Crystal & Symmetry & Case & Theory & Remark & Result & experiment \\
\hline
cubic HfN(100) covered by orthorhombic Cu₃Sn(001) & - & - & r2SCAN+rVV10 & - & work of separation W_sep 1.85 J/m^2; minimum distance across the interface d_min 2.09 Å; Φ(Cu₃Sn) − Φ(HfN) 2.40 eV & - \\
TcRh₆Sn & P4/mmm & - & DFT-r2SCAN & - & Re(ε) at 633 nm -22; ε″(633 nm) 46 & - \\
NiReF₆ & R3̄ & - & r2SCAN+U & - & first-order pressure coefficient of the electronic gap -14.3 meV/GPa; calculated volume deformation potential of the band gap a_V 0.48 eV; calculated dE_g^dir/d ln V -2.17 eV; d ln M/d ln V 0.06; bulk modulus (K) 33.8 GPa & - \\
SrThN₂ & R3̄m & - & DFT-r2SCAN & - & static dielectric constant ε_0 58.0 & - \\
LaCuMgSe₃ & P2₁/m & - & DFT-r2SCAN & - & electron Fröhlich parameter α_e 1.26; electron-polaron binding energy E_b 35 meV; electron polaron mass 0.66 m_0; Fröhlich electron-phonon coupling parameter for holes 2.15; h⁺ polaron binding energy 60 meV; h⁺ polaron eff. mass 2.0 m_0 & - \\
Sr-åkermanite (Sr2MgSi2O7) & P-421m & - & DFT-r2SCAN & - & maximum polar-mode LO frequency ω_LO 1076 cm-1 & - \\
gamma-CoV2O6 & P-1 & at 300 K & r2SCAN+U & - & 50% thermal conductivity accumulation frequency 70 cm-1; 90% thermal conductivity accumulation frequency 208 cm-1 & - \\
CaMo2O4 & Fd-3m & (111) surface & r2SCAN+U+rVV10 & - & γ_surf 1.78 J/m^2 & - \\
K₂Mn₃V₂O₈(OH)₂ & C2/m & - & r2SCAN+U & - & V/N 12.7 Å³ per atom & volume = 12.83 Å³/atom (293 K, diffraction) \\
MnAs2O6 & P-31m & - & r2SCAN+U & - & minimum arsenic–oxygen bond distance d_min 1.83 Å; minimum manganese–oxygen bond distance d_min 2.22 Å & - \\
RbBiPo2 & R-3m & - & r2SCAN+rVV10 & - & effective hole mass parallel to the ab plane 0.83 m_0; m*_h,∥c 7.1 m_0 & - \\
Ca₈AsP₃I₄ & R3̄m & Ca vacancy defect, Wyckoff position 6c at (0, 0, 0.27), growth conditions giving the defect its lowest formation energy & r2SCAN+rVV10 with HSE06 band edges & - & charge-state -1 formation energy (E_F at the VB maximum) 3.40 eV; charge-state -2 formation energy (E_F at the VB maximum) 4.51 eV & - \\
YRuSi₃ & I4mm & - & DFT-r2SCAN & metallic, and in good metals electrons carry most of the heat & ratio of bulk to shear moduli (K/G) 2.24; speed of longitudinal sound waves 6.20 km/s; transverse elastic wave velocity v_t 3.28 km/s; mean acoustic wave velocity 3.67 km/s; Debye temperature θ_D 425 K; glass limit of κ_lat 1.1 W/m·K & - \\
LaSiP₃ & P2₁/c & - & HSE06 + SOC & - & intrinsic carrier density at 900 K 6.3e+16 cm^-3 & - \\
NbAuIn₂ & P4/mmm & - & DFT-r2SCAN & - & EFG tensor eigenvalue V_zz for Nb -0.54 ×10²¹ V/m²; (V_xx − V_yy)/V_zz at the Nb site 0.00; abs(C_Q) for Nb 4.14 MHz; highest nuclear quadrupole resonance frequency of niobium 0.690 MHz; EFG tensor eigenvalue V_zz for In 15.6 ×10²¹ V/m²; (V_xx − V_yy)/V_zz at the In site 0.09 & - \\
InMnGaF₆ & P312 & +1.5% (0001) biaxial strain & DFT-r2SCAN & without LO-TO splitting & highest phonon wavenumber at q = 0 (without LO–TO splitting) 503 cm-1 & - \\